DFT results

Compound, Space group, measured, Method, Remark, Resistivity ρ at 300 K [μΩ cm]
Cu5Zn8, I-43m, resistivity 10.7 μΩ cm (298 K), r2SCAN meta-GGA, -, 7
Hf2Zn, I4/mmm, -, r2SCAN meta-GGA, -, 31
BaAg2AlS4, I222, -, r2SCAN meta-GGA, doubtful, 239
SrZnGa, Imm2, -, r2SCAN meta-GGA, -, 48
TiVSi2, Pmc2_1, -, r2SCAN meta-GGA, -, 50
Pt2Si, I4/mmm, "Pt2Si (I4/mmm): resistivity 35.2 μΩ cm (film, 295 K, four-point probe)", PBEsol + SOC, -, 5
RhNiP, F-43m, -, GGA-PBEsol, -, 10
L12 MnZn3, Pm-3m, -, GGA-PBEsol, -, 16